{"compound": "tetragonal GaZn4Ag5", "space_group": "P4/mmm, tetragonal", "method": "r²SCAN", "states at the Fermi level [per eV per atom]": 0.23}
{"compound": "monoclinic CrSrNaF6", "space_group": "P2_1/c, monoclinic", "method": "HSE", "calculated band gap [eV]": 5.93}
{"compound": "orthorhombic NbAcCa2N4", "space_group": "Pmn2_1, orthorhombic", "method": "r²SCAN", "calculated least direct gap [eV]": 2.50, "calculated band gap with spin-orbit coupling [eV]": 2.39}
{"compound": "triclinic C14H16Cl2N2O6", "space_group": "P-1, triclinic", "method": "r²SCAN+D3(BJ)", "lattice constant a [Å]": 4.931, "lattice constant b [Å]": 7.205, "lattice constant c [Å]": 11.74, "density [g/cm³]": 1.671, "mean distance to the nearest neighbour [Å]": 1.161, "shortest distance from C to its first shell of neighbours [Å]": 1.086, "experiment": "a = 4.966, b = 7.477, c = 11.845 Å (single crystal, 180 K, single-crystal X-ray diffraction, on the paper's own axes)"}
{"compound": "BaSnAs2", "space_group": "I-42d", "method": "r²SCAN+rVV10", "hole mass (in the ab plane) [m_e]": 0.58, "hole mass (along c) [m_e]": 0.15}
{"compound": "Sr2Ca3As4", "space_group": "P21/c", "method": "r²SCAN+rVV10", "energy above hull [meV/atom]": 0.0, "cohesive energy [eV/atom]": 3.91, "density [g/cm³]": 4.14}
{"compound": "cubic Sn2Tm2O7", "space_group": "Fd-3m, cubic", "method": "r²SCAN", "electron Frohlich coupling": 1.88, "electron polaron binding [meV]": 111, "electron polaron mass [m_e]": 0.50, "hole Frohlich coupling": 4.07, "hole polaron binding [meV]": 249, "hole polaron mass [m_e]": 5.2}
{"compound": "NaGaSn2N4", "space_group": "I-42m", "method": "r²SCAN", "net moment [μB/atom]": 0.00}
{"compound": "rhombohedral AlS", "space_group": "R-3m, rhombohedral", "system": "in the unit cell of GaS", "method": "HSE", "calculated band gap [eV]": 2.00}
{"compound": "orthorhombic FeZr2P", "space_group": "Amm2, orthorhombic", "method": "r²SCAN", "net moment [μB/atom]": 0.00}
{"compound": "hexagonal NbTiB4", "space_group": "P6/mmm, hexagonal", "method": "r²SCAN+rVV10", "shear modulus [GPa]": 252, "Young's modulus [GPa]": 582}
{"compound": "triclinic C9H12O5", "space_group": "P-1, triclinic", "method": "r²SCAN+rVV10", "nearest neighbours (H–O) [Å]": 1.01, "nearest neighbours (C–H) [Å]": 1.09, "nearest neighbours (C–O) [Å]": 1.21}
{"compound": "Mg2P2Se6", "space_group": "R-3", "system": "S on Se's site, in the growth that favours it most", "method": "r²SCAN+rVV10 with HSE06 band edges", "remark": "further charges may be stable", "formation energy with Fermi level at valence band top (charge 0) [eV]": 0.03}
{"compound": "Ca2ScPd4Ga3", "space_group": "P-4m2", "method": "r²SCAN", "permittivity at 633 nm (ε1)": -7.6, "permittivity at 633 nm (ε2)": 14}
{"compound": "Ba2MnSi2O7", "space_group": "P-421m", "method": "r²SCAN+U", "energy of formation [eV/atom]": -3.13}
{"compound": "In3TeSe3", "space_group": "R-3", "method": "r²SCAN+rVV10", "wavelength (dip in reflectance) [nm]": 660, "reflectance (dip in reflectance) [%]": 28}
{"compound": "tetragonal InAlBaPo4", "space_group": "P4_222, tetragonal", "method": "DFT-LDA", "remark": "doubtful: it includes the strain energy of another functional's geometry", "energy of formation [eV/atom]": -0.58}
{"compound": "monoclinic C10H18MnN2O8", "space_group": "P2_1/c, monoclinic", "method": "HSE", "calculated least direct gap [eV]": 3.97}
{"compound": "tetragonal VTa4Ge3", "space_group": "I4/mcm, tetragonal", "method": "r²SCAN", "calculated band gap with spin-orbit coupling [eV]": 0.00}
{"compound": "CaZr2Co2", "space_group": "I4/mmm", "method": "r²SCAN", "remark": "without LO-TO splitting", "top optical phonon [cm-1]": 264}
{"compound": "orthorhombic InNiLa", "space_group": "Pnma, orthorhombic", "method": "r²SCAN", "mean interband ε2 from 800 to 2500 nm": 39}
{"compound": "Mn4CoRu", "space_group": "Cmmm", "method": "r²SCAN", "colour CIELAB (L*)": 81, "colour CIELAB (a*)": 2, "colour CIELAB (b*)": -1, "colour CIELAB (C*)": 3}
{"compound": "triclinic C18H10Cl2O2S2", "space_group": "P-1, triclinic", "system": "at 1 GPa", "method": "GW (G0W0 from HSE06)", "calculated smallest direct gap [eV]": 3.170, "experiment": "C18H10Cl2O2S2 (P-1) at ambient pressure: optical gap = 2.08 eV (295 K, optical spectroscopy)"}
{"compound": "monoclinic C10H14Cu2I2N4Se2", "space_group": "P2_1/c, monoclinic", "system": "Va(I) defect, equilibrated with the crystal's decomposition phases", "method": "r²SCAN+rVV10 with HSE06 band edges", "formation energy with Fermi level at valence band top (charge +1) [eV]": 0.03, "formation energy with Fermi level at valence band top (charge 0) [eV]": 2.03, "formation energy with Fermi level at valence band top (charge -1) [eV]": 4.51}